Q: What does r²SCAN+rVV10 give for Sb<sub>2</sub>Te<sub>3</sub>(0001) on a Si<sub>3</sub>Ge(112) [diamond structure (110)] substrate?
A: The work of interfacial separation is 0.74 J/m², the shortest distance across the interface is 2.59 Å and the interface dipole potential is -0.14 eV.

Q: What does r2SCAN give for monoclinic Er<sub>3</sub>S<sub>6</sub>Sm [P2<sub>1</sub>/m]?
A: The formation energy from the elements is -2.42 eV per atom.

Q: What does r2SCAN give for Mn2CrVSe6 [R3]?
A: The μ_0M_s is 0.74 T and the degree of spin polarisation at the Fermi energy is 100 %.

Q: What does r²SCAN + SOC give for KHgCl3 [C2/m]?
A: The r²SCAN energy gap with spin-orbit interaction is 3.08 eV.

Task: estimate the r²SCAN+rVV10 result for beta-calcium methanoate.
Answer: Pugh's ratio B/G 2.86, v<sub>l</sub> 5.07 km s⁻¹, transverse sound velocity 2.48 km s⁻¹, Debye sound velocity v<sub>D</sub> 2.78 km s⁻¹, Debye temperature 368 K and minimum lattice thermal conductivity κ<sub>min</sub> 1.1 W/(m·K)

Task: estimate the r²SCAN+U+rVV10 result for triclinic Cl<sub>8</sub>CrInSn<sub>2</sub> [P-1].
Answer: volume per atom 26.3 Å^3/atom

Q: What does PBEsol give for tetragonal Mn<sub>3</sub>Pd<sub>5</sub> [P4/mmm] (no spin)?
A: The volume per atom is 13.0 Å^3/atom.

Task: estimate the r²SCAN+rVV10 result for amorphous 86.4SiO<sub>2</sub>-13.6Na<sub>2</sub>O (mol%) (remark: a learned potential made the glass).
Answer: mass density ρ<sub>m</sub> 2.319 g cm⁻³, elastic modulus 59.879 GPa, average coordination number of the cations 4.251, mean bond distance 1.850 Å and formation energy per atom (E<sub>form</sub>) -2.872 eV per atom

Q: What does r²SCAN+rVV10 give for Sr<sub>2</sub>Ge(100) on an YFeO<sub>3</sub>(110) substrate?
A: The work of interfacial separation is 1.88 J/m², the shortest distance across the interface is 2.32 Å and the interface dipole potential is -0.84 eV.

Q: What does r²SCAN+SOC give for the Ag<sub>Pd</sub>[0] defect (site 1 of 4) in monoclinic AgPd<sub>8</sub>Zn<sub>2</sub> [C2/m] (33-atom cell, from the pure elements) (remark: doubtful: it includes the strain energy of another functional's geometry)?
A: The defect formation energy is 0.12 eV.

Task: estimate the r²SCAN + SOC result for n-type carriers in tetragonal Cu<sub>3</sub>VO<sub>4</sub> (copper(I) orthovanadate) [I-42m] (remark: The undoped crystal's own electrons and holes change the coefficient by 10 μV/K or more up to 10¹⁹ per cm³ at 600 K and up to 10¹⁹ at 900 K, and the second set's often at heavier doping and lower temperature too. Those values hang on the gap, and on giving electrons and holes the same relaxation time. r2SCAN usually makes a gap too narrow. HSE06 gives these bands a gap of 1.79 eV).
Answer: peak relaxation-time-normalized power factor at 300 K 3.2 ×10¹⁰ W/(m K² s), peak relaxation-time-normalized power factor at 600 K 8.6 ×10¹⁰ W/(m K² s) and peak relaxation-time-normalized power factor at 900 K 16 ×10¹⁰ W/(m K² s)

Task: estimate the PBEsol+SOC result for rhombohedral Al<sub>3</sub>Mg<sub>2</sub>Rh [R-3m].
Answer: density of states within about 0.2 eV of the Fermi energy 0.330 states/eV per atom

Q: What does r2SCAN give for tetragonal AuLaSi<sub>3</sub> [I4mm]?
A: The V<sub>zz</sub>(La) is -2.48 ×10²¹ V/m², the lanthanum electric field gradient (EFG) asymmetry parameter is 0.00, the unsigned quadrupole coupling constant (QCC) of La is 12.4 MHz and the frequency of the uppermost La NQR line is 2.65 MHz.

Task: estimate the r²SCAN+rVV10 result for K4TlCl5 [Immm].
Answer: electron DOS mass m<sub>de</sub> 3.2 m_e, N<sub>c</sub> at 300 K 1.5e+20 cm⁻³, CB1–CB2 separation 0.13 eV, hole mass 1.0 m_e, effective hole mass for density of states calculations 5.5 m_e and VB effective density of states at 300 K 3.2e+20 cm⁻³

Q: What does HSE06 give for the N<sub>O</sub> defect in rhombohedral Ba<sub>2</sub>LaO<sub>6</sub>Sb [R-3]?
A: The transition level ε(3+/2+) measured from the VBM is 0.51 eV, the transition level ε(3+/2+) measured down from the CBM is 5.35 eV, the transition level ε(2+/0) measured from the VBM is 1.71 eV, the transition level ε(2+/0) measured down from the CBM is 4.14 eV, the transition level ε(0/-) measured from the VBM is 2.25 eV and the transition level ε(0/-) measured down from the CBM is 3.60 eV.

Q: What does r2SCAN give for rhombohedral Al<sub>4</sub>Cu<sub>2</sub>LaNi [R-3m]?
A: The lanthanum 5d density of states at the Fermi energy per eV per lanthanum atom is 0.73, the lanthanum 4f density of states at the Fermi energy per eV per lanthanum atom is 0.085, the nickel 3d density of states at the Fermi energy per eV per nickel atom is 0.38, the copper 3d density of states at the Fermi energy per eV per copper atom is 0.076 and the aluminum 3p density of states at the Fermi energy per eV per aluminum atom is 0.30.

Q: What does r2SCAN give for tetragonal Bi<sub>2</sub>CaPd<sub>9</sub> [P4/mmm]?
A: The unscreened intraband plasma energy is 2.71 eV, the plasmonic quality factor −ε<sub>1</sub>/ε<sub>2</sub> at 633 nm is 0.10, the opaque-surface solar absorptance α<sub>sol</sub> is 38 %, the visible light transmission (VLT) through a 10 nm film is 16 %, the width of the photon-energy range with hyperbolic dispersion is 0.00 eV and the average interband contribution to Im(ε) in the 800–2500 nm range is 45.

Q: What does r2SCAN give for the 99Ru Mössbauer parameters of tetragonal PdPt<sub>14</sub>Ru [P4/mmm]?
A: The Ru isomer shift relative to Ru metal is -0.37 mm/s, the Ru quadrupole interaction eQV_zz is 0.06 mm/s, the V<sub>zz</sub>(Ru) is 0.79 ×10²¹ V/m² and the ruthenium electric field gradient (EFG) asymmetry parameter is 0.00.

Q: What does r2SCAN give for tetragonal AgGaSe<sub>4</sub>Zn<sub>2</sub> [I-42m]?
A: The mean Bader atomic volume of silver is 23.1 Å3, the mean Bader atomic volume of zinc is 14.9 Å3, the mean Bader atomic volume of gallium is 14.6 Å3 and the mean Bader atomic volume of selenium is 30.7 Å3.

Q: What does r²SCAN+rVV10 give for P63/mmc CrSb(10-11) on P-421m BaS3(100) (remark: this method failed a lab check: work of separation)?
A: The work of interfacial separation is 2.35 J/m².

Q: What does revPBE+D3 give for B20 cobalt monosilicide [P2<sub>1</sub>3]?
A: The C<sub>33</sub> is 442 GPa, the C<sub>44</sub> is 141 GPa and the C<sub>66</sub> is 141 GPa.
Experiment gives CoSi (P213) a C44 of 115.9 GPa (single crystal, 300 K).

Task: estimate the LDA result for monoclinic Ba<sub>2</sub>CaSrTe<sub>4</sub> [P2/m].
Answer: hole effective mass (harmonic mean over directions) 0.316 m_e

Task: estimate the r2SCAN result for tetragonal Ga<sub>4</sub>IrSr<sub>2</sub>Zn<sub>3</sub> [P-4m2].
Answer: shear modulus 33.8 GPa, Young's modulus E 87.2 GPa, Poisson's ratio 0.29, mass per unit volume 7.07 g cm⁻³, bulk modulus under hydrostatic loading 68.7 GPa and universal elastic anisotropy index 0.36

Q: What does r²SCAN with HSE06 band edges give for the H<sub>i</sub> defect in tetragonal GeP<sub>4</sub>SiZn<sub>2</sub> [I-4]?
A: The transition level ε(+/-) measured from the VBM is 1.25 eV and the transition level ε(+/-) measured down from the CBM is 0.64 eV.